{"compound": "Cr3W3B4", "space_group": "Amm2, orthorhombic", "method": "r²SCAN", "formation energy relative to the convex hull [meV atom⁻¹]": 17, "E_coh per atom [eV atom⁻¹]": 6.26, "DOS at the Fermi level [per eV per atom]": 0.42, "band-structure Sommerfeld coefficient γ_band [mJ/(mol K²)]": 9.9, "ρ_calc [g/cm3]": 12.17, "heat of formation with spin-orbit effects included [eV atom⁻¹]": -0.333}
{"compound": "Ti2WAl2", "space_group": "C2/m", "method": "PBEsol+DMFT", "Sommerfeld coefficient γ [mJ/(mol K²)]": 10.730}
{"compound": "Cu6MgGe2", "space_group": "P4/mmm, tetragonal", "method": "r²SCAN", "formation energy relative to the convex hull [meV atom⁻¹]": 100, "E_coh per atom [eV atom⁻¹]": 3.62, "DOS at the Fermi level [per eV per atom]": 0.28, "band-structure Sommerfeld coefficient γ_band [mJ/(mol K²)]": 5.94, "ρ_calc [g/cm3]": 7.20}
{"compound": "RhBO3", "space_group": "R-3c, rhombohedral", "method": "first-order quasi-harmonic phonons in HSE06 (with r2SCAN's k-mesh correction)", "average linear thermal expansion coefficient at 300 K (HSE06) [ppm/°C]": 3.9, "HSE06 mean CLTE, 300 K to 1000 K [ppm/°C]": 5.4, "mode-averaged Gruneisen parameter ⟨γ⟩ from HSE06 at T = 300 K": 0.96, "HSE06 thermal pressure coefficient at 300 K [MPa/K]": 2.59, "HSE06 bulk modulus (Reuss average) at 300 K [GPa]": 220.3, "heat capacity at constant pressure at 300 K by HSE06 [J/(mol K)]": 72.5}
{"compound": "InPtMg3", "space_group": "C2/m, monoclinic", "method": "r²SCAN", "formation energy relative to the convex hull [meV atom⁻¹]": 68, "E_coh per atom [eV atom⁻¹]": 3.10, "DOS at the Fermi level [per eV per atom]": 0.23, "band-structure Sommerfeld coefficient γ_band [mJ/(mol K²)]": 2.75, "ρ_calc [g/cm3]": 6.23, "heat of formation with spin-orbit effects included [eV atom⁻¹]": -0.449}
{"compound": "Au4MgSc3", "space_group": "R-3m, rhombohedral", "method": "r2SCAN+rVV10, harmonic, at constant volume", "r²SCAN-calculated harmonic lattice heat capacity Cv at 298 K [J/(mol K)]": 191.2}
{"compound": "Fe4Rh5Au", "space_group": "P4/mmm", "method": "r²SCAN", "formation energy relative to the convex hull [meV atom⁻¹]": 1, "E_coh per atom [eV atom⁻¹]": 5.12, "DOS at the Fermi level [per eV per atom]": 0.47, "band-structure Sommerfeld coefficient γ_band [mJ/(mol K²)]": 11.0, "ρ_calc [g/cm3]": 11.14, "heat of formation with spin-orbit effects included [eV atom⁻¹]": -0.188}
{"compound": "Ti2ZrHfGe2Si6", "space_group": "C2, monoclinic", "method": "PBEsol+DMFT", "Sommerfeld coefficient γ [mJ/(mol K²)]": 11.29}
{"compound": "In11Pd6Y5", "space_group": "Cmmm, orthorhombic", "method": "r²SCAN", "formation energy relative to the convex hull [meV atom⁻¹]": 37, "E_coh per atom [eV atom⁻¹]": 3.97, "DOS at the Fermi level [per eV per atom]": 0.34, "band-structure Sommerfeld coefficient γ_band [mJ/(mol K²)]": 17.6, "ρ_calc [g/cm3]": 8.04}
{"compound": "r-boron monosulfide (BS)", "space_group": "R-3m, rhombohedral", "method": "r2SCAN+rVV10", "equilibrium volume at 300 K [Å^3/atom]": 13.88, "density at 300 K [g/cm3]": 2.57, "B_static [GPa]": 33, "incompressibility at 0 K [GPa]": 31, "incompressibility at 300 K [GPa]": 30, "Cp(300 K) [J/(mol K)]": 31.8, "lab value": "bulk modulus 42.2 GPa (rhombohedral r-BS, powder, 300 K, synchrotron X-ray diffraction in diamond anvil cell)"}
{"compound": "B2 nickel monoaluminide (NiAl)", "space_group": "Pm-3m, cubic", "method": "GGA-PBEsol", "linear CTE α_avg (300 K) [ppm/°C]": 11.75, "Grüneisen parameter at 300 K": 1.921, "constant-pressure heat capacity (Cp) at 300 K [J/(mol K)]": 45.88, "lab value": "linear thermal expansion coefficient 15.1 10⁻⁶/K (B2 (CsCl type)), heat capacity 10.984 cal/(mol K) (298 K)"}
{"compound": "Nb2Ta2GeSi", "space_group": "P4mm, tetragonal", "method": "PBEsol+DMFT", "Sommerfeld coefficient γ [mJ/(mol K²)]": 7.428}
{"compound": "Al3Ag4Mg", "space_group": "C2/m, monoclinic", "method": "r²SCAN", "formation energy relative to the convex hull [meV atom⁻¹]": 39, "E_coh per atom [eV atom⁻¹]": 3.06, "DOS at the Fermi level [per eV per atom]": 0.18, "band-structure Sommerfeld coefficient γ_band [mJ/(mol K²)]": 3.36, "ρ_calc [g/cm3]": 6.61}
{"compound": "NiPtO2", "system": "thin (11-20)-oriented layer, slab thickness of about 7 Å, indexed in the ordered cell, Ni atoms nearest the surface replaced with Hg", "method": "PBEsol+DMFT", "Sommerfeld coefficient γ [mJ/(mol K²)]": 7.800}
{"compound": "Co2IrLu3", "space_group": "P-3m1, trigonal", "system": "using the Sc3IrCo2 cell parameters", "method": "PBEsol+DMFT", "Sommerfeld coefficient γ [mJ/(mol K²)]": 9.618}
{"compound": "Ni2Fe3Mn2", "space_group": "C2/m, monoclinic", "method": "PBEsol+DMFT", "remark": "not the ground state", "Sommerfeld coefficient γ [mJ/(mol K²)]": 47.761}
{"compound": "Mo2CrTlO8", "space_group": "Pnma, orthorhombic", "method": "r2SCAN+U", "phonon entropy at 50 K [J/(mol K)]": 42, "phonon entropy at 100 K [J/(mol K)]": 101, "phonon entropy at 200 K [J/(mol K)]": 206, "phonon entropy at 298 K [J/(mol K)]": 289, "phonon entropy at 600 K [J/(mol K)]": 464, "phonon entropy at 1000 K [J/(mol K)]": 608}
{"compound": "MgLaGe", "space_group": "Pnma, orthorhombic", "method": "r²SCAN", "formation energy relative to the convex hull [meV atom⁻¹]": 10, "E_coh per atom [eV atom⁻¹]": 3.88, "DOS at the Fermi level [per eV per atom]": 0.39, "band-structure Sommerfeld coefficient γ_band [mJ/(mol K²)]": 2.76, "ρ_calc [g/cm3]": 5.23}
{"compound": "GaAl5P6", "space_group": "C222", "method": "PET-OMAD-S (machine-learned potential)", "lowest zone-center optical phonon frequency (negative if imaginary) [cm^-1]": 106.0, "linear CTE α_avg (300 K) [ppm/°C]": 3.074, "Grüneisen parameter at 300 K": 0.446, "constant-pressure heat capacity (Cp) at 300 K [J/(mol K)]": 251.3, "entropy S at T = 298.15 K [J/(mol K)]": 268.6}
{"compound": "Bi2SiO5", "space_group": "Cmc21", "method": "r2SCAN, harmonic, at constant volume", "r²SCAN-calculated harmonic lattice heat capacity Cv at 298 K [J/(mol K)]": 150.4}
{"compound": "Sc2C3N6", "space_group": "C2/m, monoclinic", "method": "r²SCAN", "lowest zone-center optical phonon frequency (negative if imaginary) [cm^-1]": 162.2, "linear CTE α_avg (300 K) [ppm/°C]": 9.956, "Grüneisen parameter at 300 K": 1.383, "constant-pressure heat capacity (Cp) at 300 K [J/(mol K)]": 176.2, "entropy S at T = 298.15 K [J/(mol K)]": 158.1}
{"compound": "YSGG (YSGG) (Y3Sc2Ga3O12)", "method": "r²SCAN", "constant-volume heat capacity at 50 K [J/(mol K)]": 42, "constant-volume heat capacity at 100 K [J/(mol K)]": 144, "constant-volume heat capacity at 200 K [J/(mol K)]": 300, "constant-volume heat capacity at 298 K [J/(mol K)]": 380, "constant-volume heat capacity at 600 K [J/(mol K)]": 462, "constant-volume heat capacity at 1000 K [J/(mol K)]": 486, "lab value": "Y3Sc2Ga3O12 (garnet, Ia-3d): heat capacity 404 J/(mol K) (single crystal, Nd,Cr-doped laser crystal)"}
{"compound": "Pd2ZnSiO5", "space_group": "P2221, orthorhombic", "method": "PET-MAD, harmonic, on a structure that the potential relaxed and DFT didn't", "edge ratio ν_high/ν_low of the lowest-lying vibrational band gap predicted by an ML potential (1 for a gapless spectrum)": 1.01, "zero-point vibrational energy (ZPVE) from a machine-learning interatomic potential [meV atom⁻¹]": 76.7, "vibrational contribution to the entropy at T = 298 K (ML potential) [J/(mol K)]": 167.4}
{"compound": "rubidium iodide (RbI)", "space_group": "P63/mmc, hexagonal", "method": "PET-OMAD-S (machine-learned potential)", "lowest zone-center optical phonon frequency (negative if imaginary) [cm^-1]": 44.86, "linear CTE α_avg (300 K) [ppm/°C]": 43.30, "CTE perpendicular to c at 300 K [ppm/°C]": 67.12, "CTE ∥ c at 300 K [ppm/°C]": -4.337, "Grüneisen parameter at 300 K": 1.630, "constant-pressure heat capacity (Cp) at 300 K [J/(mol K)]": 52.72, "lab value": "RbI (Fm-3m): linear thermal expansion coefficient 39.5 10⁻⁶/K (300 K), heat capacity 52.6 J/(mol K) (298.15 K); RbI (NaCl structure, Fm-3m): Grüneisen parameter 1.51 (298 K, thermal expansion data); RbI (NaCl type, Fm-3m): linear thermal expansion coefficient 43 10⁻⁶/K; RbI (rocksalt, Fm-3m): linear thermal expansion coefficient 39 10⁻⁶/K (293 K)"}
{"compound": "PtAs2", "space_group": "Pa-3", "method": "GGA-PBEsol", "lowest zone-center optical phonon frequency (negative if imaginary) [cm^-1]": 100.8, "linear CTE α_avg (300 K) [ppm/°C]": 6.655, "Grüneisen parameter at 300 K": 1.456, "constant-pressure heat capacity (Cp) at 300 K [J/(mol K)]": 69.87, "entropy S at T = 298.15 K [J/(mol K)]": 89.13}
{"compound": "V5Mn6Ge", "space_group": "Cmmm", "method": "PBEsol+DMFT", "Sommerfeld coefficient γ [mJ/(mol K²)]": 42.11}
{"compound": "YCm4N5", "space_group": "I4/m, tetragonal", "method": "r²SCAN", "formation energy relative to the convex hull [meV atom⁻¹]": 8, "E_coh per atom [eV atom⁻¹]": 5.96, "DOS at the Fermi level [per eV per atom]": 0.08, "band-structure Sommerfeld coefficient γ_band [×10⁻⁴ k_B/K per atom]": 0.23, "ρ_calc [g/cm3]": 12.13, "total moment μ_tot [μB per formula unit]": 27.99}
{"compound": "B2 PdMg", "method": "r²SCAN", "formation energy relative to the convex hull [meV atom⁻¹]": 0.0, "E_coh per atom [eV atom⁻¹]": 3.62, "DOS at the Fermi level [per eV per atom]": 0.40, "band-structure Sommerfeld coefficient γ_band [mJ/(mol K²)]": 1.88, "ρ_calc [g/cm3]": 6.91}
{"compound": "Cu6La6O17", "space_group": "P312, trigonal", "method": "r²SCAN", "phonon entropy at 50 K [J/(mol K)]": 52, "phonon entropy at 100 K [J/(mol K)]": 180, "phonon entropy at 200 K [J/(mol K)]": 444, "phonon entropy at 298 K [J/(mol K)]": 661, "phonon entropy at 600 K [J/(mol K)]": 1114, "phonon entropy at 1000 K [J/(mol K)]": 1470}
{"compound": "CoAuS2", "space_group": "P2/c, monoclinic", "method": "PBEsol+DMFT", "Sommerfeld coefficient γ [mJ/(mol K²)]": 0.576}
{"compound": "manganese disulfide (MnS2)", "space_group": "Fmm2, orthorhombic", "method": "PBEsol+DMFT", "Sommerfeld coefficient γ [mJ/(mol K²)]": 21.165}
{"compound": "ruthenium monosilicide (RuSi)", "space_group": "Pmmn, orthorhombic", "method": "PBEsol+DMFT", "Sommerfeld coefficient γ [mJ/(mol K²)]": 2.560}